LDA (VWN) predicts that InS2Ta (space group P-6m2) (-1.2% uniaxial strain along [0001]) has a density of states within about 0.2 eV of the Fermi level of 0.329 states/eV per atom and a mean Fermi velocity of 4.937 10⁵ m/s.
BLYP predicts that N3Nb2V (space group I4/mmm) has a density of states within about 0.2 eV of the Fermi level of 0.602 states/eV per atom, a spin polarisation near the Fermi level of 14.92 % and a largest spin moment on one atom of 0.749 μB.
HSE06 predicts that CaZn2P (space group Cm) (on the lattice of CaAu2P) has a density of states within about 0.2 eV of the Fermi level of 0.324 states/eV per atom and a mean Fermi velocity of 6.170 10⁵ m/s.
vdW-DF-C09 gives RhTi3 (space group Pm-3n) a density of states within about 0.2 eV of the Fermi level of 1.465 states/eV per atom.
r2SCAN+SOC predicts that the (11-20) surface of La2Pd2SiAs (space group P-6m2) (10.7 Å film) has a density of states within about 0.2 eV of the Fermi level of 0.611 states/eV per atom.
SCAN gives Pd2Pt (space group P-3m1) (+3% biaxial strain in the (0001) plane) a density of states within about 0.2 eV of the Fermi level of 1.709 states/eV per atom, a mean Fermi velocity of 3.303 10⁵ m/s, an energy relative to the unstrained cell of 23.70 meV/atom and a mean in-plane stress, positive in tension of 7.808 GPa.
r²SCAN predicts that As2Ga2Se3Te3 (space group P2/m) (-1% uniaxial strain along [010]) has a density of states within about 0.2 eV of the Fermi level of 0.365 states/eV per atom, an energy relative to the unstrained cell of 0.695 meV/atom and a uniaxial stress, positive in tension of -0.653 GPa.
HSE06 predicts that the (100) surface of AsGeNiZr (space group P4/nmm) (3.7 Å film) (remark: doubtful) has a density of states within about 0.2 eV of the Fermi level of 0.373 states/eV per atom.
WC gives AlMoTi (space group P63/mmc) a density of states within about 0.2 eV of the Fermi level of 0.571 states/eV per atom.
vdW-DF2 predicts that Co3Mn (space group P4/mmm) has a density of states within about 0.2 eV of the Fermi level of 1.309 states/eV per atom, a spin polarisation near the Fermi level of -21.11 % and a largest spin moment on one atom of 2.918 μB. In experiments on Co0.75Mn0.25 (alloy, Fm-3m), the ordered moment is 0.6 μB (for Co, average moment).
PBEsol predicts that Nb7Ti2 (space group C2/m) (at 2 GPa) has a density of states within about 0.2 eV of the Fermi level of 1.512 states/eV per atom, a shear modulus (Hill average) of 35.83 GPa, a Young's modulus (Hill average) of 100.5 GPa, a Poisson's ratio (Hill average) of 0.403, a longitudinal speed of sound in a polycrystal of 5.219 km/s and a transverse speed of sound in a polycrystal of 2.108 km/s.
PBEsol predicts that MnMoVW (space group P42/mmc) (-0.5% uniaxial strain along [001]) has a density of states within about 0.2 eV of the Fermi level of 0.478 states/eV per atom, an energy relative to the unstrained cell of 0.484 meV/atom and a uniaxial stress, positive in tension of -2.177 GPa.